First-principles data

Q: What does r²SCAN+rVV10 give for hexagonal PbI2(0001) [4H polytype] on a rhombohedral MoS2(0001) substrate?
A: The work of separation per unit area is 0.207 J m⁻², the shortest interatomic distance across the interface is 3.67 angstrom and the interface dipole Δ is -0.0693 eV.

Q: What does r2SCAN meta-GGA give for ordered Cs1.5Na0.5WO4 (P-3m1)?
A: The formation energy per atom is -2.36 eV per atom.

Task: estimate the PET-OMat-S (machine-learned potential) result for the CoMn5(10-10) surface (P-62m) (11.1 Å film).
Answer: surface formation energy 2.70 J m⁻²

Task: estimate the r2SCAN meta-GGA result for Pb2TeO5 (C2/c) (remark: without LO-TO splitting).
Answer: highest-frequency Γ mode without LO–TO splitting 691 cm-1

Q: What does r²SCAN with HSE06 band edges give for a Mg-for-Ga substitution (MgGa) in Ga2Si2O7 (P2_1/c)?
A: The charge-state transition level (0/+1) under the CBM is 5.80 eV, the charge-state transition level (-1/0) referenced to the VBM is 1.56 eV and the charge-state transition level (-1/0) under the CBM is 4.27 eV.

Q: What does r2SCAN meta-GGA give for ZrHf6Sc (Amm2)?
A: The reflectance trough wavelength is 630 nm and the minimum reflectance of the dip is 52 %.

Task: estimate the r2SCAN meta-GGA result for SnPuCuS3 (P2_1/m).
Answer: crystal binding energy relative to isolated atoms 4.30 eV per atom, ρ 6.28 g/cm^3 and SOC-corrected formation energy -1.077 eV per atom

Q: What does r2SCAN meta-GGA give for Ni8Ge2Si (Immm)?
A: The reflectance at a wavelength of 450 nm is 48 %, the reflectance at a wavelength of 550 nm is 59 %, the reflectance at a wavelength of 633 nm is 65 % and the reflectance at a wavelength of 650 nm is 66 %.

Q: What does r2SCAN meta-GGA give for Co2Fe (Cmcm)?
A: The spectral width of the indefinite-permittivity range is 0.00 eV and the average interband ε₂ between 800 and 2500 nm is 18.

Q: What does r²SCAN+rVV10 give for hexagonal Ta4AlC3(0001) on a cubic ZnSe(110) substrate?
A: The shortest interatomic distance across the interface is 2.62 angstrom and the interface dipole Δ is 1.04 eV.

Q: What does r²SCAN+U shifted to the HSE06 gap give for Li4Cr3VO8 (P2/m)?
A: The n(589 nm, E ⊥ ab) is 1.95, the index of refraction for a-polarized light (589 nm) is 2.12 and the b-axis refractive index at 589 nm is 2.14.

Task: estimate the r²SCAN+U result for CrLi4GeO6 (C2).
Answer: energy above the ground-state hull 18 meV per atom and ρ 4.09 g/cm^3

Q: What does r2SCAN meta-GGA give for OsLaGe3 (I4mm)?
A: The total magnetic moment per atom is 0.00 Bohr magnetons per atom.

Q: What does r2SCAN meta-GGA give for HfFeAl (Amm2)?
A: The V/N is 15.7 Å3/atom.

Task: estimate the r2SCAN meta-GGA result for ZnCoAs (P4/nmm).
Answer: largest spin magnetic moment in an atom-centered sphere 0.90 μB

Q: What does HSE06 hybrid DFT give for SbOF (Pnma)?
A: The theoretical E_gap is 4.07 eV.

Task: estimate the r²SCAN+SOC result for gamma-Ag3SI.
Answer: VB spin splitting 220 meV, spin-orbit-induced spin splitting in the conduction band 0.00 meV and conduction-band spin-splitting coefficient α 0.08 eV Å

Task: estimate the HSE06 hybrid DFT result for CaSbS2I (C2/m).
Answer: theoretical direct gap E_g^dir 1.92 eV, theoretical band gap in the presence of spin-orbit coupling 1.64 eV and theoretical SOC-corrected minimum direct gap 1.69 eV

Q: What does r²SCAN, against HSE06's band edges give for a Cu-for-Zn substitution (CuZn) in BeZn3S4 (R3m)?
A: The acceptor level position above E_v is 1.47 eV and the trap depth of the deepest defect level, relative to the nearest band edge is 1.47 eV.

Q: What does r²SCAN+U give for MnLi2F4 (P4_122)?
A: The formation energy per atom is -3.05 eV per atom.

Q: What does HSE06 hybrid DFT give for Ca2LiBr5 (Cmcm)?
A: The theoretical direct gap E_g^dir is 5.68 eV and the theoretical band gap in the presence of spin-orbit coupling is 5.62 eV.

Task: estimate the r²SCAN+rVV10 result for amorphous Sb16Te57S27 (remark: a learned potential made the glass).
Answer: harmonic vibrational heat capacity per unit mass at 500 K 0.243 kJ/(kg K) and harmonic vibrational heat capacity per unit mass at 600 K 0.245 kJ/(kg K)

Q: What does r²SCAN+rVV10 give for AgLaCa2Se4 (P2/m)?
A: The density-of-states mass of conduction electrons is 0.93 m₀, the effective DOS N_c (T = 300 K) is 2.3e+19 per cm³, the energy distance from the lowest conduction band to the next is 1.27 eV, the hole eff. mass is 1.0 m₀, the valence band DOS mass is 2.2 m₀ and the N_v at room temperature is 8.1e+19 per cm³.

Task: estimate the HSE06 hybrid DFT result for the vacancy–N complex (VO–NO) in hexagonal La2O3 (remark: a level of N_O–v_O may be missing).
Answer: association energy (positive = bound) for E_F at midgap 0.30 eV, association energy (positive = bound) for E_F at the CBM -0.22 eV and association energy (positive = bound) for neutral pair from neutral constituents 2.02 eV

Q: What does r²SCAN+rVV10 give for AlNi2Sc (Fm-3m)?
A: The ρ is 5.85 g/cm^3, the energy relative to the most stable decomposition products is -5 meV per atom, the crystal binding energy relative to isolated atoms is 5.06 eV per atom and the D(E_F) is 0.54 per eV per atom.

Q: What does r2SCAN meta-GGA give for CuAsSe (Pbcn)?
A: The elastic constant C11 is 123 GPa, the elastic constant C12 is 50.0 GPa, the elastic constant C13 is 40.5 GPa, the elastic constant C22 is 113 GPa, the elastic constant C23 is 39.7 GPa and the elastic constant C33 is 116 GPa.

Q: What does HSE06+SOC give for Ga2CuAgSe4 (I-4)?
A: The thermopower of the undoped material at 900 K assuming DOS-proportional scattering is -709 uV/K.

Q: What does Boltzmann equation in the hybrid HSE06 give for Al3Ga4Ge14P7 (Pmm2) (temperature: 300)?
A: The HSE06 lattice thermal conductivity κ_lat at room temperature, averaged over x, y and z is 26.1 W m⁻¹ K⁻¹, the lowest directional lattice thermal conductivity at room temperature from the Boltzmann transport equation with HSE06 is 19.98 W m⁻¹ K⁻¹, the κ_L anisotropy (max/min) at room temperature from the HSE06 phonon BTE is 1.68, the average fractional linewidth Γ/ω at room temperature from the HSE06 phonon BTE is 0.48 % and the relative coherence contribution to the lattice thermal conductivity at room temperature (BTE, HSE06) is 1.02 %.

Q: What does r2SCAN meta-GGA give for FeN (F-43m)?
A: The V/N is 10.9 Å3/atom.
Experimentally, it has a volume of 9.99 Å³/atom (diffraction).

Q: What does r2SCAN meta-GGA give for LaYbO3 (Pnma) (at 300 K)?
A: The frequency at 50% cumulative lattice thermal conductivity is 45 cm-1 and the frequency at 90% cumulative lattice thermal conductivity is 163 cm-1.

Task: estimate the r²SCAN+U result for TiZnBaF7 (P2_1/c).
Answer: F 2p electron count per atom (filled states) 5.7 and band center ε_2p − E_VBM of occupied F states -5.58 eV

Task: estimate the r2SCAN meta-GGA result for BiGeF5 (P1).
Answer: switching energy barrier ΔE (upper limit) 69.4 meV per atom, polar well depth ΔE per atom (upper bound) 33.2 meV per atom, upper bound on the theoretical polarization switching field 73.0 MV/cm and excess energy of the non-polar reference phase over the polar crystal 33.2 meV per atom